Computed values

1. HfOsAs [Pnma]: DFT (r2SCAN) average volume per atom 16.3 Å3/atom
2. TiW₂ [P3̄m1], Nb at the Ti position, on 1 of 9 sublattice sites: PET-OMAD-S (machine-learned potential) substitutional energy 0.18 eV
3. vacancy-ordered double perovskite Rb2PdBr6 [Fm-3m]: optB86b-vdW enthalpy of formation -1.03 eV/atom
4. KCl2F [P-6m2]: hybrid DFT (HSE06) theoretical band-gap energy 4.33 eV
5. La₂Bi [I4/mmm]: r2SCAN+rVV10 mass density 7.96 g/cm3, decomposition energy (negative if stable) -32 meV atom⁻¹, cohesion energy 4.60 eV/atom, DOS at the Fermi level 0.79 per eV per atom
6. Fe₂Mo₂O₉ [Immm]: r2SCAN+U mass density 2.52 g/cm3
7. VSnS₄ [P2/m], 2D form, 1 monolayer: PBE+D3(BJ) cleavage energy Ecl 0.45 J/m2
8. KAgO [Ibam]: r2SCAN+rVV10 mass density 4.64 g/cm3, decomposition energy (negative if stable) 49 meV atom⁻¹, cohesion energy 3.15 eV/atom [experiment: KAgO (tetragonal, I-4): density 4.04 g/cm³ (X-ray density)]
9. Tl₂Sn₃Se₃Cl₂ [Imm2]: rev-vdW-DF2 theoretical band-gap energy 0.43 eV
10. K2MnMo2O8 [P1]: r2SCAN+U (remark: the magnetic order is undecided) magnetization M 0.00 μ_B/atom
11. HgTi2Si2N5 [R-3m]: r2SCAN+rVV10 enthalpy of formation -1.37 eV/atom
12. CaAu₂ [I4/mmm]: DFT (PBEsol) mass density 11.07 g/cm3, DOS at the Fermi level 0.46 per eV per atom
13. hcp osmium, under an applied pressure of 3 GPa: DFT (PBE) density of states N(E) averaged over approximately EF ± 0.2 eV 0.582 states/eV per atom, ⟨vF⟩ 8.084 10⁵ m/s
14. CaMg2N2 [P-3m1]: DFT (PBEsol) bulk modulus 108 GPa
15. MnI₂ (manganese diiodide) [C2/m], uniaxial [010] strain of +1.6%, laterally clamped: DFT (LDA) maximum site-projected spin moment 4.358 μ_B, hole effective mass mh* harmonically averaged over directions 0.649 m0, strain energy 1.424 meV atom⁻¹, uniaxial stress (+ tensile, − compressive) 0.905 GPa [experiment: unstrained MnI2 (trigonal, P-3m1): ordered moment 4.6 μB (for Mn, 1.3 K)]
16. Bi₃O₄Cl [P4/mmm]: hybrid DFT (HSE06) theoretical band-gap energy 1.90 eV [experiment: Bi3O4Cl (C2/c): optical gap 2.79 eV (powder, indirect)]
17. LiCdN [F4̄3m], fixed LiZnN cell: hybrid DFT (HSE06) theoretical lowest direct band-gap energy E_dir 0.911 eV
18. Cu₂MgCo₃O₈ [R3̄m]: DFT (r2SCAN) (remark: the magnetic order is undecided) maximum local magnetic moment 0.54 μ_B, Js 0.26 T, magnitude of the spin polarisation P at the Fermi energy 100 %, energy change from FM to the most stable non-FM ordering 3 meV per magnetic atom
19. CuScS₂ [P3m1], temperature: 300: DFT (PBEsol) lattice thermal conductivity along the most conductive direction at room temperature from the Boltzmann transport equation with PBEsol 6.00 W/mK, smallest principal value of the PBEsol BTE lattice thermal conductivity tensor at room temperature 4.41 W/mK, lattice thermal conductivity anisotropy κ_max/κ_min at room temperature (PBEsol, BTE) 1.36, κl,avg (300 K, isotopically pure, BTE, PBEsol) 5.50 W/mK, phonon ⟨Γ/ω⟩ at room temperature (PBEsol, BTE) 2.6 %, thermal-conductivity-weighted median phonon mean free path Λ50 at room temperature (Boltzmann transport, PBEsol) 59.8 nm
20. Rb₂Ba₂Sr₂W₂O₁₁ [P1]: DFT (PBEsol) average volume per atom 16.0 Å3/atom
21. NaF (sodium fluoride) [P6₃/mmc]: hybrid DFT (HSE06) theoretical Eg (direct) 7.66 eV, mass density 2.31 g/cm3, decomposition energy (negative if stable) 41 meV atom⁻¹ [experiment: NaF (Fm-3m): band gap 11.5 eV (approximate); NaF (villiaumite, Fm-3m): density 2.78 g/cm³]
22. AuCd [P6₃/mmc]: DFT (r2SCAN) lowest zone-center optical phonon frequency (negative if imaginary) 78.75 cm⁻¹
23. 2H-SnS2 [P-3m1], sheet, 5 layers: PBE+D3(BJ) cleavage energy Ecl 0.34 J/m2
24. GaN (gallium(III) nitride), (0001) plane strained biaxially by -2.25%: PET-MAD-S 1.6 (machine-learned potential) strain energy 16.07 meV atom⁻¹, average in-plane stress (tensile positive) -10.43 GPa
25. Zn₅Sb₂Br₄ [C2], start: r²SCAN: G0W0@r2SCAN smallest direct energy gap from single-shot GW with r²SCAN orbitals and eigenvalues 2.32 eV, difference between the direct and fundamental band gaps (G0W0 from r2SCAN) 0.00 eV
26. Ba₅Al₄SnO₁₃ [P6₃/mmc]: DFT (r2SCAN) magnetization M 0.00 μ_B/atom
27. Zr₃Nb₂Si₃B [P6₃/mcm]: PBEsol, Reuss's bound at 300 K PBEsol Reuss bulk modulus KR at room temperature 172.9 GPa
28. stishovite (silicon dioxide) [P4₂/mnm], -3.6% uniaxial strain parallel to [110]: non-SCC DFTB (tight binding) average volume per atom 7.3 Å3/atom [experiment: unstrained SiO2 (P42/mnm): volume 7.77 Å³/atom (diffraction)]
29. LaRhSeO₆ [P312]: DFT (r2SCAN) magnetization M 0.00 μ_B/atom
30. In₂GaSe₄, 2D form, bilayer, 0° twist, Se atop In: PBE+D3(BJ) density of states N(E) averaged over approximately EF ± 0.2 eV 0.445 states/eV per atom, bilayer E_bind per unit area 0.310 J/m2
31. K₂SeF₆ [P3̄m1]: DFT (r2SCAN) magnetization M 0.00 μ_B/atom
32. RuSn2 [P42/mnm]: DFT (r2SCAN) theoretical band-gap energy 0.00 eV